Computed values

Q: What does r2SCAN+rVV10 shifted to the HSE06 gap give for CdCsLaS3 (space group Cmcm)?
A: The refractive index at 589 nm (along a) is 2.29, the refractive index at 589 nm (along b) is 2.18 and the refractive index at 589 nm (along c) is 2.29.

Task: estimate the r2SCAN+U shifted to the HSE06 gap result for CoO3Rb3 (space group P63/m).
Answer: refractive index at 589 nm (across c) 1.81 and refractive index at 589 nm (along c) 1.62

Task: estimate the r2SCAN shifted to the HSE06 gap result for Cu4La4O4SSe3 (space group P4mm).
Answer: refractive index at 589 nm (across c) 2.74 and refractive index at 589 nm (along c) 2.59

Task: estimate the r2SCAN+rVV10 shifted to the HSE06 gap result for barium sulphide (space group P63/mmc).
Answer: refractive index at 589 nm (across c) 2.19 and refractive index at 589 nm (along c) 2.31
Measurements on BaS (Fm-3m) find a refractive index of 2.155 (at 589 nm, 298 K) and a refractive index of 2.155 (at 589 nm).